DFT results

compound  space group  theory  atomic volume [A^3/atom]  experiment
Ca1 Ga1 N1  P4/nmm, No. 129  HSE  16  volume 16.05 Å³/atom (diffraction)
F3 Rb1  R-3m, No. 166  r2SCAN+rVV10  16  -